First-principles data

Within PET-OMAD-S (machine-learned potential), hexagonal CuLi2As [P63/mmc] is found to have an isotropic shear modulus μ (Hill approximation) of 38.39 GPa, a Hill Young's modulus EH of 93.03 GPa, a c11 of 154.1 GPa, a c12 of 46.75 GPa, a c13 of 9.17 GPa and a c33 of 82.08 GPa.
An isolated sheet of 4H-SnS2 (2 layers thick) was studied in r2SCAN+D3(BJ), where its cleavage energy equals 0.3 J/m2.
Within r2SCAN meta-GGA, monoclinic BaB3O6H [P21] is found to have a total magnetic moment per atom of 0.0 μB/atom.
Within r2SCAN+U, monoclinic FeNiNa2O4 [P2/m] (remark: the magnetic order is undecided) is found to have a total magnetic moment per atom of 0.8 μB/atom.
FeB-type MnB was studied in r2SCAN meta-GGA, where its D_calc equals 6.56 g/cm³, its energy above the lowest-energy combination of other phases equals -81 meV per atom, its cohesive energy (E_coh) equals 5.18 eV per atom and its total DOS at the Fermi energy equals 0.19 per eV per atom. Measurements on it find a density of 6.2 g/cm³ (288 K).
Within PET-OMAD-S (machine-learned potential), Cd2HgS2Se [Imm2] is found to have a lowest optical phonon frequency at Γ (imaginary shown as negative) of 27.15 cm⁻¹.
LaTiOsO6 [P312] was studied in r2SCAN meta-GGA, where its D_calc equals 6.52 g/cm³ and its cohesive energy (E_coh) equals 6.40 eV per atom.
Within PBE0, cubic OsLaRa2O6 [Fm-3m] is found to have a mean atomic volume of 16 Å^3/atom.
The point defect Ge_Sb in trigonal PbSb2O6 [P-31m] was studied in the study of a defect (r2SCAN, against HSE06's band edges, with one trapped carrier's self-interaction removed), where its defect formation energy at mid-gap under the most favorable growth conditions equals 0.39 eV.
tetragonal VKF3 [I4/mcm] was studied in r2SCAN+U, where its calculated energy gap equals 2.9 eV.
Within r2SCAN+rVV10, an isolated sheet of hexagonal PbBr2 [P63mc] (2 layers thick) is found to have a cleavage energy of 0.2 J/m2.
Within HSE06 hybrid DFT, KSbB2O6 [Cc] is found to have a mean atomic volume of 13 Å^3/atom. When it is measured, the volume is 12.15 Å³/atom (293 K, diffraction).
cubic Ru3Ta [Pm-3m] was studied in r2SCAN meta-GGA, where its heat of formation equals -0.2 eV per atom.
Within r2SCAN meta-GGA, orthorhombic BaSb2Xe5F22 [Fmmm] is found to have a heat of formation of -1.8 eV per atom.
hexagonal ReMn2N3 [P63/mmc] was studied in r2SCAN meta-GGA, where its mean atomic volume equals 11 Å^3/atom.
cubic Na2O [Fm-3m] was studied in PET-OMAD-S (machine-learned potential), where its average κL at 300 K equals 6.701 W m-1 K-1 and its mean κ_lat of the monoisotopic crystal at T = 300 K equals 6.702 W m-1 K-1.
orthorhombic AlYO3 [Imma] was studied in r2SCAN meta-GGA, where its mean atomic volume equals 10 Å^3/atom. Experiment gives AlYO3 (P63/mmc) a volume of 12.34 Å³/atom (diffraction).
Within GGA-PBEsol, hexagonal La2O2S [P-3m1] (+3% biaxial strain parallel to (0001)) is found to have a lowest optical phonon frequency at Γ (imaginary shown as negative) of 102.4 cm⁻¹, an average κL at 300 K of 7.033 W m-1 K-1, a basal-plane (⊥ c) lattice thermal conductivity at T = 300 K of 7.165 W m-1 K-1, a c-axis lattice thermal conductivity at 300 K of 6.769 W m-1 K-1 and a mean κ_lat of the monoisotopic crystal at T = 300 K of 7.041 W m-1 K-1. Experimentally, unstrained La2O2S (hexagonal, P-3m1) has a thermal conductivity of 0.05 W/(cm K) (single crystal).
Within r2SCAN+rVV10, Pd2B [Pnnm] is found to have a D_calc of 9.87 g/cm³, an energy above the lowest-energy combination of other phases of -21 meV per atom, a cohesive energy (E_coh) of 5.34 eV per atom and a total DOS at the Fermi energy of 0.25 per eV per atom. Experiment gives it a density of 9.93 g/cm³ (anti-CaCl2 type, calculated from lattice constants, X-ray).
a tetragonal In3P2Sb(100) slab [I-4m2] (8.6 Å thick) was studied in GGA-PBEsol, where its surface ionisation energy equals 4.7 eV.
hexagonal Ir3Zr [P63/mmc] was studied in PW91, where its calculated energy gap equals 0.0 eV.
Within r2SCAN+rVV10, tetragonal UCs2O4 [I4/mmm] is found to have a D_calc of 6.65 g/cm³, an energy above the lowest-energy combination of other phases of -110 meV per atom and a cohesive energy (E_coh) of 5.59 eV per atom. Measurements on it find a density of 6.59 g/cm³ (ceramic, 298 K, theoretical density from X-ray lattice parameters, spark plasma sintered sample, powder XRD).
Within PBEsol with the coupling to phonons, rhombohedral Nb2BiS4 [R-3m] is found to have an electronic heat capacity coefficient γel of 11.06 mJ/(mol K²).
V2Mn3Si2 [Immm] was studied in r2SCAN meta-GGA (remark: the magnetic order is undecided), where its maximum local moment m_max equals 2.86 Bohr magnetons, its magnetic polarization J equals 0.45 T and its magnitude of the spin polarization at the Fermi level equals 25 %.